1. SC16 AlAs, V_As^{×} center, 32-atom cell: PBE0 theoretical E_gap (HOMO-LUMO) 0.000 eV, largest local magnetic moment (spin contribution) 0.056 Bohr magnetons
2. rhombohedral Mn2BiSbO6 (space group R3, rhombohedral), Pt_Mn center (site 1 of 2), 1 in 6: DFT-PBE theoretical E_gap (HOMO-LUMO) 0.000 eV
3. Si3C2Ge (space group C2): DFT-PBE theoretical E_gap (HOMO-LUMO) 0.000 eV
4. monoclinic NbTaP2 (space group Cm, monoclinic), V_Ta^{×} center (site 3 of 3), 36-atom cell: DFT-PBEsol theoretical E_gap (HOMO-LUMO) 0.000 eV
5. monoclinic CaSr2TeO6 (space group P21/c, monoclinic), N_O center (site 3 of 3), 4.17% N: HSE06@PBE theoretical E_gap (HOMO-LUMO) 2.315 eV, total spin moment ms of the cell 1 Bohr magnetons, largest local magnetic moment (spin contribution) 0.269 Bohr magnetons
6. GaAlAsSb (space group P3m1), Se substituting for Sb, under -2% of biaxial strain in the (0001) plane (on the ordered crystal's own axes), 1 in 9: DFT-PBE theoretical E_gap (HOMO-LUMO) 0.000 eV
7. trigonal W4SeTe7 (space group P3m1, trigonal), Sb_W center (site 2 of 4), 1 in 12: rVV10 theoretical E_gap (HOMO-LUMO) 0.000 eV
8. monoclinic ZnHg3Cd2Se6 (space group Cm, monoclinic): DFT-r2SCAN theoretical E_gap (HOMO-LUMO) 0.159 eV
9. NbAs2 (space group C2/m): DFT-PBE theoretical E_gap (HOMO-LUMO) 0.000 eV
10. rhombohedral Al2NP (space group R3m, rhombohedral), S_N center, 1 in 7: DFT (LDA) theoretical E_gap (HOMO-LUMO) 0.000 eV
11. trigonal GaIn5As5Sb (space group P3m1, trigonal): DFT-r2SCAN theoretical E_gap (HOMO-LUMO) 0.000 eV
12. rhombohedral BiSnSbTe4 (space group R3m, rhombohedral), Sb_Sn^{×} center, 28-atom cell: rev-vdW-DF2 theoretical E_gap (HOMO-LUMO) 0.000 eV
13. trigonal Ge5Si3 (space group P3m1, trigonal), Ga_Ge center (site 2 of 5), 20% Ga: GFN1-xTB (tight binding) theoretical E_gap (HOMO-LUMO) 0.000 eV
14. Sb2SeTe2 (space group R3m), neutral Sb-on-Te antisite (3-fold site), 35-atom cell: PBE+D3(BJ) theoretical E_gap (HOMO-LUMO) 0.000 eV, theoretical max. energy gap near EF 0.258 eV [experimental value: undoped Sb2SeTe2 (R-3m): band gap = 0.34 eV (296 K, optical transmission)]
15. tetragonal GeSi9 (space group I-4, tetragonal), V_Ge^{×} center, 40-atom cell: DFT-PBEsol theoretical E_gap (HOMO-LUMO) 0.000 eV
16. rhombohedral ZnHgO2 (space group R3m, rhombohedral), N_O center (4-fold site), 25% N: DFT-PBE theoretical E_gap (HOMO-LUMO) 0.000 eV